Computed values

UReB₃ (space group P6₃/mmc), uniaxially strained by +1.6% along [112̄0]
functional: rMS-RPBEl
volume: 11.3 Å³ per atom
expt.: unstrained UReB3 (P63/mmc): volume = 11.40 Å³/atom (diffraction)

Sr2CrMoO6 (space group P21/c)
functional: r2SCAN+U
volume: 12.1 Å³ per atom